When C (R-3m, hexagonal axes, 24 atoms per cell, diffraction) is measured, the volume of the unit cell is 280.4 Å³, or 11.68 Å³ per atom.

Researchers measured C10H7NO2 (P-1, Z = 2, 193 K, diffraction) and found that its volume of the unit cell is 409.8 Å³, or 10.24 Å³ per atom.

Researchers measured K2PbNi(NO2)6 (cubic, Fm-3, Z = 4) and found that its volume of the unit cell is 1184 Å³, or 13.46 Å³ per atom.

Researchers measured H6C5N4 (P-1, Z = 2, 295 K, diffraction) and found that its volume of the unit cell is 291.6 Å³, or 9.72 Å³ per atom.